Calculated properties

formula & space group & case & functional & remark & result & observed \\
\hline
NbLa2KO6 & C2/m, #12 & - & r²SCAN & - & CV at 50 K 39 J/(mol K); CV at 100 K 100 J/(mol K); CV at 200 K 170 J/(mol K); CV at 298 K 204 J/(mol K); CV at 600 K 235 J/(mol K); CV at 1000 K 244 J/(mol K) & - \\
Al6Ga6PdLa4 & Im-3m, #229 & - & a learned potential, quasi-harmonic to first order, at constant pressure, on a structure that the potential relaxed and DFT didn't & - & heat capacity at constant pressure at 300 K by a learned potential 410 J/(mol K) & - \\
Al4Ag4Y3 & Immm, #71 & - & r²SCAN & - & energy above the convex hull 57 meV atom⁻¹; cohesive energy Ec 3.87 eV per atom; D(EF) 0.48 per eV per atom; unrenormalized Sommerfeld coefficient γ0 12.5 mJ/(mol K²); crystal density 5.88 g/cm3 & - \\
CaB2O4 & P21/c & - & r²SCAN, harmonic, at constant volume & - & isochoric heat capacity at 298 K from r2SCAN harmonic lattice dynamics 96.6 J/(mol K) & CaB2O4 (orthorhombic): heat capacity 103.9 J/(mol K) (298 K) \\
V2PtS6 & C2/m, #12 & -2% uniaxial strain parallel to [010] & PBEsol+DMFT & - & electronic specific heat coefficient 4.059 mJ/(mol K²) & - \\
MoSi2-type Al2Fe & - & - & GGA-PBEsol & - & lowest zone-centre optic mode frequency (negative when imaginary) 266.4 cm^-1; average linear CTE at 300 K 9.396 ×10⁻⁶ K⁻¹; linear thermal expansivity normal to the c-axis at 300 K 8.596 ×10⁻⁶ K⁻¹; linear thermal expansivity along c at 300 K 11.00 ×10⁻⁶ K⁻¹; Grüneisen constant γ at 300 K 1.578; constant-pressure heat capacity at 300 K 64.02 J/(mol K) & Al2Fe (phase not stated): linear thermal expansion coefficient 11.2 10⁻⁶/K (293 K) \\
Zn2Ru2Ge & P4/mbm, #127 & - & r²SCAN & - & energy above the convex hull 96 meV atom⁻¹; cohesive energy Ec 3.99 eV per atom; D(EF) 0.54 per eV per atom; unrenormalized Sommerfeld coefficient γ0 6.40 mJ/(mol K²); crystal density 8.99 g/cm3 & - \\
PbBe15Ge16P32 & P-4, #81 & - & r²SCAN, harmonic, at constant volume & - & isochoric heat capacity at 298 K from r2SCAN harmonic lattice dynamics 1280 J/(mol K) & - \\
Co3Dy2Si5 & Ibam, #72 & - & r²SCAN & - & energy above the convex hull 0.0 meV atom⁻¹; D(EF) 0.46 per eV per atom; unrenormalized Sommerfeld coefficient γ0 10.8 mJ/(mol K²); crystal density 7.31 g/cm3; non-4f contribution to the total magnetic moment 0.61 μB per formula unit & - \\
Ir4Sr3Ge4 & I-43m, #217 & - & r²SCAN & - & energy above the convex hull 0.0 meV atom⁻¹; cohesive energy Ec 5.20 eV per atom; D(EF) 0.62 per eV per atom; unrenormalized Sommerfeld coefficient γ0 16.1 mJ/(mol K²); crystal density 9.58 g/cm3; E_form (SOC) -0.694 eV per atom & - \\
Hf4ZnC3 & P63/mmc & - & r²SCAN & - & energy above the convex hull 37 meV atom⁻¹; cohesive energy Ec 7.09 eV per atom; D(EF) 0.20 per eV per atom; unrenormalized Sommerfeld coefficient γ0 3.84 mJ/(mol K²); crystal density 11.71 g/cm3; E_form (SOC) -0.871 eV per atom & - \\
W5V6Ta & Immm, #71 & - & r²SCAN & - & energy above the convex hull 54 meV atom⁻¹; cohesive energy Ec 6.38 eV per atom; D(EF) 0.98 per eV per atom; unrenormalized Sommerfeld coefficient γ0 27.7 mJ/(mol K²); crystal density 13.32 g/cm3; E_form (SOC) -0.050 eV per atom & - \\
Hf-Ge-O glass (cation ratio Hf:Ge = 93:7) & - & - & r²SCAN+rVV10 & a learned potential made the glass & vibrational entropy at 300 K 2.44 k_B per atom; E_ZPE 68.2 meV atom⁻¹ & - \\
NiFeYSi2 & I-4m2, #119 & - & r²SCAN & - & energy above the convex hull 10 meV atom⁻¹; cohesive energy Ec 5.27 eV per atom; D(EF) 0.55 per eV per atom; unrenormalized Sommerfeld coefficient γ0 6.50 mJ/(mol K²); crystal density 5.72 g/cm3 & - \\
LaPdGeN & P4/nmm & - & PBEsol+DMFT & - & electronic specific heat coefficient 3.936 mJ/(mol K²) & - \\
ordered Mg0.5Zn0.5S & P-4m2, #115 & - & first-order quasi-harmonic phonons in HSE06 (with r²SCAN's k-mesh correction) & - & Reuss bulk modulus BR at 300 K (HSE06) 64.8 GPa; average linear CTE (300–1000 K, HSE06) 7.3 ×10⁻⁶ K⁻¹; coefficient of linear thermal expansion αL at 300 K, averaged over directions (HSE06 hybrid functional) 6.3 ×10⁻⁶ K⁻¹; thermodynamic Grüneisen parameter at 300 K calculated with the HSE06 hybrid functional 0.71; constant-pressure heat capacity Cp at 300 K (HSE06) 44.6 J/(mol K); thermal pressure coefficient γV at 300 K calculated with HSE06 1.23 MPa/K & - \\
PtPdRb2O4 & C2, #5 & Amm2-ordered & PBEsol+DMFT & - & electronic specific heat coefficient 30.488 mJ/(mol K²) & - \\
Ir3BaSi2 & P6/mmm, #191 & - & r²SCAN & - & energy above the convex hull 73 meV atom⁻¹; cohesive energy Ec 6.18 eV per atom; D(EF) 0.29 per eV per atom; unrenormalized Sommerfeld coefficient γ0 4.08 mJ/(mol K²); crystal density 12.2 g/cm3; E_form (SOC) -0.701 eV per atom & - \\
zircon-type lutetium(III) phosphate (LuPO4) & I41/amd, #141 & - & PET-OMAD-S (machine-learned potential) & - & average linear CTE at 300 K -0.374 ×10⁻⁶ K⁻¹; linear thermal expansivity normal to the c-axis at 300 K 0.709 ×10⁻⁶ K⁻¹; linear thermal expansivity along c at 300 K -2.542 ×10⁻⁶ K⁻¹; Grüneisen constant γ at 300 K -0.050; constant-pressure heat capacity at 300 K 103.92 J/(mol K); S_298.15 110.94 J/(mol K) & linear thermal expansion coefficient 6.44 10⁻⁶/K (zircon, 298 to 1273 K, average over axes, high-temperature XRD), linear thermal expansion coefficient 6 10⁻⁶/K (in the basal plane, 298 to 1273 K, high-temperature powder XRD), linear thermal expansion coefficient 7.2 10⁻⁶/K (along c, 298 to 1273 K, high-temperature powder XRD), heat capacity 99.72 J/(mol K) (298.15 K, fit to adiabatic and drop calorimetry), standard entropy 99.72 J/(mol K) (298.15 K, adiabatic calorimetry) \\
OsLaSi & P4/nmm, #129 & - & r²SCAN & - & energy above the convex hull 0.0 meV atom⁻¹; cohesive energy Ec 6.28 eV per atom; D(EF) 0.72 per eV per atom; unrenormalized Sommerfeld coefficient γ0 5.13 mJ/(mol K²); crystal density 9.08 g/cm3; E_form (SOC) -0.691 eV per atom & - \\
In2Ni9Mn & P4/mmm, #123 & - & r²SCAN & - & energy above the convex hull 57 meV atom⁻¹; cohesive energy Ec 4.24 eV per atom; D(EF) 0.64 per eV per atom; unrenormalized Sommerfeld coefficient γ0 18.2 mJ/(mol K²); crystal density 9.26 g/cm3 & - \\
Hf3NbCN2 & I4mm & - & PBEsol+DMFT & - & electronic specific heat coefficient 5.656 mJ/(mol K²) & - \\
ThAl12 & I4/mmm & - & r²SCAN, harmonic & - & upper-to-lower edge frequency ratio of the lowest phonon band gap (r2SCAN, 1 if no gap) 1.18; ZPVE (r²SCAN) 40.6 meV atom⁻¹; r²SCAN-calculated S_vib at 298 K 361 J/(mol K) & - \\
NiFeY2 & Amm2, #38 & - & r²SCAN & - & energy above the convex hull 85 meV atom⁻¹; cohesive energy Ec 4.50 eV per atom; D(EF) 0.62 per eV per atom; unrenormalized Sommerfeld coefficient γ0 5.84 mJ/(mol K²); crystal density 5.69 g/cm3 & - \\